DFT results

bastnäsite-(Y) (Y(CO3)F) / an estimate of Ce³⁺'s light (r2SCAN+U ΔSCF and a learned potential's force constants, scaled to measurement) / estimated energy of Ce³⁺'s 5d-4f emission 4.43 eV
orthorhombic BaSrYAlO5 (Ima2, #46) / an estimate of Ce³⁺'s light (PBEsol ΔSCF and a learned potential's force constants, scaled to measurement) / estimated energy of Ce³⁺'s 5d-4f emission 2.55 eV